tetragonal CsSbClF3 (I-42m) | r²SCAN | ion-clamped dielectric constant: 2.74 | ε0 − ε∞: 10.7 | refractive index: 1.65 | birefringence δ: 0.188 | electronic zero-frequency reflectivity R(0): 0.061 | electronic polarisability: 12.6 Å³ per formula unit
tetragonal Cu5La4BaO12 (P4/m) | HSE06 | ion-clamped dielectric constant: 5.13 | refractive index: 2.27 | birefringence δ: 0.084 | electronic zero-frequency reflectivity R(0): 0.150 | electronic polarisability: 39.9 Å³ per formula unit
InVSbF6 (P3) | HSE06 | ion-clamped dielectric constant: 3.07 | refractive index: 1.75 | birefringence δ: 0.083 | electronic zero-frequency reflectivity R(0): 0.075 | electronic polarisability: 14.2 Å³ per formula unit
trigonal MgCuSrF6 (P-31c) | HSE06 | ion-clamped dielectric constant: 2.05 | refractive index: 1.43 | birefringence δ: 0.013 | electronic zero-frequency reflectivity R(0): 0.032 | electronic polarisability: 7.72 Å³ per formula unit
rhombohedral IrSm2K2O7 (R-3c) | r²SCAN and HSE06 | ion-clamped dielectric constant: 4.54 | ε0 − ε∞: 9.52 | refractive index: 2.13 | birefringence δ: 0.146 | electronic zero-frequency reflectivity R(0): 0.131 | electronic polarisability: 22.4 Å³ per formula unit
monoclinic zinc tungsten oxide (ZnWO4) (C2/c) | r²SCAN and r²SCAN+rVV10 | ion-clamped dielectric constant: 4.29 | ε0 − ε∞: 9.18 | refractive index: 2.07 | birefringence δ: 0.321 | electronic zero-frequency reflectivity R(0): 0.122 | electronic polarisability: 8.82 Å³ per formula unit; vs lab value: ZnWO4 (P2/c): refractive index = 2.19 (single crystal, at 633 nm)
orthorhombic SnZrSr2Si2O10 (Pna2_1) | HSE06 | ion-clamped dielectric constant: 2.90 | lowest Γ-point optical vibrational wavenumber: 39 cm⁻¹ | max. Gamma-point phonon frequency (incl. LO/TO splitting): 1085 cm⁻¹
orthorhombic indium oxide hydroxide (InO(OH)) (Pmn2_1) | r²SCAN | ion-clamped dielectric constant: 3.85 | ε0 − ε∞: 6.46 | refractive index: 1.96 | birefringence δ: 0.017 | electronic zero-frequency reflectivity R(0): 0.105 | electronic polarisability: 4.67 Å³ per formula unit
cubic lithium zinc antimonide (LiZnSb) (F-43m) | r²SCAN | ion-clamped dielectric constant: 12.5 | ε0 − ε∞: 5.70 | refractive index: 3.53 | birefringence δ: 0.000 | electronic zero-frequency reflectivity R(0): 0.312 | electronic polarisability: 12.1 Å³ per formula unit
BeSnAsP (Cc) | r²SCAN | ion-clamped dielectric constant: 10.6 | ε0 − ε∞: 1.90 | refractive index: 3.26 | birefringence δ: 0.131 | electronic zero-frequency reflectivity R(0): 0.282 | electronic polarisability: 15.3 Å³ per formula unit
Ba3Sr4O7 (Immm) | HSE06 | ion-clamped dielectric constant: 3.51 | refractive index: 1.87 | birefringence δ: 0.007 | electronic zero-frequency reflectivity R(0): 0.092 | electronic polarisability: 28.9 Å³ per formula unit
chalcopyrite NaPN2 | r²SCAN | ion-clamped dielectric constant: 3.78 | ε0 − ε∞: 5.55 | refractive index: 1.94 | birefringence δ: 0.015 | electronic zero-frequency reflectivity R(0): 0.103 | electronic polarisability: 4.93 Å³ per formula unit
trigonal LaSr2F7 (P3m1) | HSE06 | ion-clamped dielectric constant: 2.33 | refractive index: 1.53 | birefringence δ: 0.018 | electronic zero-frequency reflectivity R(0): 0.044 | electronic polarisability: 10.9 Å³ per formula unit
monoclinic TiCsI3 (C2/c) | r²SCAN+U+rVV10 and PBEsol+U | ion-clamped dielectric constant: 3.91 | ε0 − ε∞: 3.46 | refractive index: 1.98 | birefringence δ: 0.050 | electronic zero-frequency reflectivity R(0): 0.108 | electronic polarisability: 23.4 Å³ per formula unit
triclinic PbLi3KO4 (P-1) | HSE06 | ion-clamped dielectric constant: 3.39 | refractive index: 1.84 | birefringence δ: 0.076 | electronic zero-frequency reflectivity R(0): 0.088 | electronic polarisability: 11.7 Å³ per formula unit
monoclinic BeMgS2 (Cm) | r²SCAN | ion-clamped dielectric constant: 4.35 | ε0 − ε∞: 2.93 | refractive index: 2.09 | birefringence δ: 0.011 | electronic zero-frequency reflectivity R(0): 0.124 | electronic polarisability: 9.18 Å³ per formula unit
hexagonal Zn2Sr2Sb2O (P6_3/mmc) | r²SCAN | ion-clamped dielectric constant: 9.81 | ε0 − ε∞: 7.65 | refractive index: 3.13 | birefringence δ: 0.666 | electronic zero-frequency reflectivity R(0): 0.266 | electronic polarisability: 30.2 Å³ per formula unit
orthorhombic cesium tetrabromothallate (CsTlBr4) (P2_12_12_1) | r²SCAN and r²SCAN+rVV10 | ion-clamped dielectric constant: 3.57 | ε0 − ε∞: 3.47 | refractive index: 1.89 | birefringence δ: 0.007 | electronic zero-frequency reflectivity R(0): 0.095 | electronic polarisability: 24.3 Å³ per formula unit
tetragonal Ga5AgS8 (P-42m) | HSE06 | ion-clamped dielectric constant: 5.33 | refractive index: 2.31 | birefringence δ: 0.009 | electronic zero-frequency reflectivity R(0): 0.156 | electronic polarisability: 43.1 Å³ per formula unit
rhombohedral TlBS2 (R-3m) | HSE06 | ion-clamped dielectric constant: 6.35 | refractive index: 2.52 | birefringence δ: 0.140 | electronic zero-frequency reflectivity R(0): 0.186 | electronic polarisability: 13.1 Å³ per formula unit
monoclinic chromium difluoride dioxide (CrO2F2) (P2_1/c) | HSE06 | ion-clamped dielectric constant: 2.85 | refractive index: 1.69 | birefringence δ: 0.070 | electronic zero-frequency reflectivity R(0): 0.065 | electronic polarisability: 5.56 Å³ per formula unit
Zn2FeSbO6 (R3) | r²SCAN+U and HSE06 | ion-clamped dielectric constant: 4.48 | ε0 − ε∞: 14.1 | refractive index: 2.12 | birefringence δ: 0.031 | electronic zero-frequency reflectivity R(0): 0.128 | electronic polarisability: 13.6 Å³ per formula unit
tetragonal TaHfScO6 (P4_2nm) | HSE06 | ion-clamped dielectric constant: 4.31 | refractive index: 2.08 | birefringence δ: 0.109 | electronic zero-frequency reflectivity R(0): 0.123 | electronic polarisability: 13.6 Å³ per formula unit
hexagonal GaMnGd3S7 (P6_3) | HSE06 | ion-clamped dielectric constant: 6.55 | refractive index: 2.56 | birefringence δ: 0.040 | electronic zero-frequency reflectivity R(0): 0.192 | electronic polarisability: 39.5 Å³ per formula unit
orthorhombic BiMg2O6P (Cmcm) | r²SCAN | ion-clamped dielectric constant: 3.30 | ε0 − ε∞: 11.8 | refractive index: 1.82 | birefringence δ: 0.135 | electronic zero-frequency reflectivity R(0): 0.084 | electronic polarisability: 12.8 Å³ per formula unit
Al2Te5 (C2/m) | r²SCAN and r²SCAN+rVV10 | ion-clamped dielectric constant: 10.0 | ε0 − ε∞: 14.1 | refractive index: 3.17 | birefringence δ: 1.213 | electronic zero-frequency reflectivity R(0): 0.270 | electronic polarisability: 40.7 Å³ per formula unit
orthorhombic In2FeSbO7 (Imma) | HSE06 | ion-clamped dielectric constant: 4.58 | refractive index: 2.14 | birefringence δ: 0.015 | electronic zero-frequency reflectivity R(0): 0.132 | electronic polarisability: 16.6 Å³ per formula unit
orthorhombic Sn2Cs2O3 (Pnma) | HSE06 | ion-clamped dielectric constant: 3.70 | refractive index: 1.92 | birefringence δ: 0.109 | electronic zero-frequency reflectivity R(0): 0.100 | electronic polarisability: 20.7 Å³ per formula unit
triclinic CoAgF3 (P-1) | r²SCAN+U and HSE06 | ion-clamped dielectric constant: 2.57 | ε0 − ε∞: 4.13 | refractive index: 1.60 | birefringence δ: 0.005 | electronic zero-frequency reflectivity R(0): 0.054 | electronic polarisability: 5.71 Å³ per formula unit
rhombohedral SrB2S4 (R-3) | r²SCAN | ion-clamped dielectric constant: 4.20 | ε0 − ε∞: 4.68 | refractive index: 2.05 | birefringence δ: 0.409 | electronic zero-frequency reflectivity R(0): 0.118 | electronic polarisability: 19.5 Å³ per formula unit
spinel Cr2ZnSe4 | HSE06 | ion-clamped dielectric constant: 8.84 | refractive index: 2.97 | birefringence δ: 0.000 | electronic zero-frequency reflectivity R(0): 0.247 | electronic polarisability: 25.2 Å³ per formula unit; vs lab value: electronic permittivity = 8 (cubic normal spinel, single crystal, 295 K, Lorentz fit of infrared reflectivity up to 5000 cm-1)
CuAu-ordered copper aluminium diselenide | r²SCAN and r²SCAN+rVV10 | ion-clamped dielectric constant: 6.11 | ε0 − ε∞: 2.45 | refractive index: 2.47 | birefringence δ: 0.268 | electronic zero-frequency reflectivity R(0): 0.180 | electronic polarisability: 12.8 Å³ per formula unit; vs lab value: CuAlSe2 (I-42d): electronic permittivity = 6.3 (298 K, from refractive index squared); CuAlSe2 (chalcopyrite, I-42d): refractive index = 2.6